Computed values

Y3IrO7 (space group P21/m)
functional: r2SCAN meta-GGA
volume: 12.7 Å³ per atom

SrCuZnSi2 (space group I-4m2)
functional: r2SCAN meta-GGA
K0: 82 GPa

Cs4Ag3CaF12 (space group Im-3m)
functional: r2SCAN meta-GGA
Vzz at the Ca nucleus: -1.80 ×10²¹ V/m²
asymmetry parameter of the electric field gradient at Ca: 0.07
abs(CQ) for Ca: 1.78 MHz
highest-frequency Ca NQR line: 0.381 MHz

Ge4Se3Te (space group P21/m), two-dimensional structure, 2 layers
functional: DFT-LDA
cleavage energy Ecl: 0.41 J/m2

Cs4Mg3Cl10 (space group I4/mmm)
functional: a hybrid's calculation of manganese's light (HSE06 ΔSCF on r2SCAN+U's structure, scaled to measurement)
photon energy of Mn(II) emission: 2.22 eV

Pm-3m TiTc(110) on F-43m InAs(110), fit 3
functional: r2SCAN+rVV10
shortest nearest-neighbour distance across the interface: 2.41 Å
interface dipole: 0.422 eV

Y2ScIrIn3Sn2 (space group Amm2)
functional: MS-PBEl
calculated band gap Eg: 0.00 eV

Li2BaCd2Ge2 (space group R-3m)
functional: r2SCAN + SOC
remark: The undoped crystal's own electrons and holes change the coefficient by 10 μV/K or more up to 10²¹ per cm³ at 300 K, up to 10²¹ at 600 K and up to 10²¹ at 900 K, and the second set's often at heavier doping and lower temperature too. Those values, of which some even have their sign reversed, hang on the overlap, and on giving electrons and holes the same relaxation time. r2SCAN can close a real gap. HSE06 gives these bands no gap
σ/τ at zero doping and T = 300 K: 140 ×10¹⁸ per Ω m s
σ/τ at zero doping and T = 600 K: 140 ×10¹⁸ per Ω m s
σ/τ at zero doping and T = 900 K: 150 ×10¹⁸ per Ω m s

YSnSi (space group Cmcm)
functional: r2SCAN meta-GGA
calculated band gap including spin-orbit coupling: 0.00 eV

KMnMoO4F (space group Pna21)
functional: r2SCAN meta-GGA
remark: not an altermagnet
maximum spin polarization of the current over all directions: 0.00 %
max. AM spin splitting: 0.00 eV
average AM spin splitting: 0.000 eV

In2PAs (space group P-3m1), P-3m1 order with 12% unlike pairs
functional: PET-MAD-S 1.6 (machine-learned potential)
heat of formation: -0.04 eV per atom

NbTiMo2 (space group Imm2)
functional: PET-OMAD-S (machine-learned potential)
K0: 183 GPa

CrNb6O4 (space group P4/mmm), double counting: following, bands: pbesol, kelvin: 600
functional: PBEsol+DMFT at 600 K
DMFT magnetic-ion character of the band-edge states (lesser of the two edge values, 0 if there is no gap or a broad band defines it): 0.00 %

TaFeNi2 (space group Amm2)
functional: PET-OMat-S (machine-learned potential)
K0: 200 GPa

corundum Al2O3 (space group R-3c), Al-vacancy-assisted migration of Al-site Si, charge state -2
functional: r2SCAN meta-GGA
migration barrier within the (0 0 1) plane: 2.32 eV
energy of the highest saddle point for an impurity jump: 2.32 eV
activation barrier for 3D migration (upper bound): 2.52 eV

c-BN
functional: DFT (PBEsol)
remark: without LO-TO splitting
highest optical phonon frequency at Γ: 1051 cm^-1
measured: highest zone-centre phonon = 1056 cm⁻¹ (zinc blende (cubic), Raman scattering)